First-principles data

crystal  symmetry  case  experiment  theory  remark  result
SiO2-La2O3-TiO2 glass (20.4 mol% TiO2 and 19.8 mol% La2O3, balance SiO2)  -  -  -  r²SCAN+rVV10  a learned potential made the glass; this method failed its lab check; its conductivities tend to be low  Allen–Feldman thermal conductivity κAF at T = 100 K 0.364 W/m·K; Allen–Feldman thermal conductivity κAF at T = 150 K 0.488 W/m·K; Allen–Feldman thermal conductivity κAF at T = 200 K 0.574 W/m·K; Allen–Feldman thermal conductivity κAF at T = 250 K 0.635 W/m·K; Allen–Feldman thermal conductivity κAF at T = 400 K 0.740 W/m·K; Allen–Feldman thermal conductivity κAF at T = 500 K 0.777 W/m·K
C49 ZrSi2  -  at 3 GPa  ZrSi2 (Cmcm) at ambient pressure: volume = 16.71 Å³/atom (diffraction)  MS-PBEl  -  average volume per atom 16.3 Å³/atom
NiAs-type NiTe  #194  -  -  DFT (r2SCAN)  -  ρ × λ (worst axis) 12.6 ×10⁻¹⁶ Ω m²
ZnGa  C2/m  -  -  DFT (r2SCAN)  -  R(450 nm) 83 %; R(550 nm) 82 %; R(633 nm) 79 %; R(650 nm) 79 %
α-CaF2  -  -  C44 = 33.9 GPa (293 K), C66 = 33.8 GPa (fluorite, single crystal)  LAK  -  elastic stiffness c33 176 GPa; elastic stiffness c44 37.5 GPa; elastic stiffness c66 37.5 GPa
Fe2OF3  Amm2  -  -  r²SCAN+U  -  zz component of the O electric-field-gradient tensor in its principal axis system -4.73 ×10²¹ V/m²; EFG asymmetry parameter η at the O site 0.03; O quadrupolar coupling magnitude 2.93 MHz; O NQR frequency ν_NQR (highest line) 0.879 MHz
Bi2O2Se(0 0 1)  #15  8.6 Å film  -  HISS  doubtful: it includes the strain energy of another functional's geometry  surface energy per unit area 0.33 J m-2
Sc3Rh3Ge2As  #189  -  -  DFT (r2SCAN)  -  average Bader volume of Sc 10.7 Å^3; average Bader volume of Rh 19.4 Å^3; average Bader volume of Ge 20.4 Å^3; average Bader volume of As 16.7 Å^3
Cd3HgZn2Te6  #8  +1% biaxial strain in the (100) plane  -  HISS  -  calculated energy gap 1.67 eV
SmRuGe  #129  -  SmRuGe (Pnma): volume = 19.11 Å³/atom (diffraction)  DFT (r2SCAN)  -  average volume per atom 20.6 Å³/atom
La3C3Cl2  #14  -  -  DFT (r2SCAN)  -  average net Bader charge per La atom 1.71 e; average net Bader charge per C atom -1.16 e; average net Bader charge per Cl atom -0.82 e
Ti2NiPd  #6  -  -  DFT (r2SCAN)  metallic, and in good metals electrons carry most of the heat  ratio of bulk modulus to shear modulus 3.11; P-wave velocity VP 5.58 km/s; transverse sound velocity 2.65 km/s; mean acoustic wave velocity 2.98 km/s; Debye characteristic temperature 364 K; minimal lattice thermal conductivity (k_min) 1.0 W/m·K
film of AgSbF6 (100) on AgInO2 (01-12)  -  -  -  r²SCAN+rVV10  -  work of separation W_sep 0.73 J m-2; shortest film–substrate distance 2.35 Å; interfacial dipole shift -0.07 eV
YPd2Al  #194  at 9 GPa  -  HSE12  -  lowest zone-center optical phonon frequency (negative if imaginary) 82.97 1/cm
film of Sr2Nb5O9 (001) on NbFeSb (100)  -  -  -  r²SCAN+rVV10  -  shortest film–substrate distance 1.85 Å; interfacial dipole shift -0.36 eV
MgZn7S4O4  #8  -  -  DFT-PBEsol  -  K0 99 GPa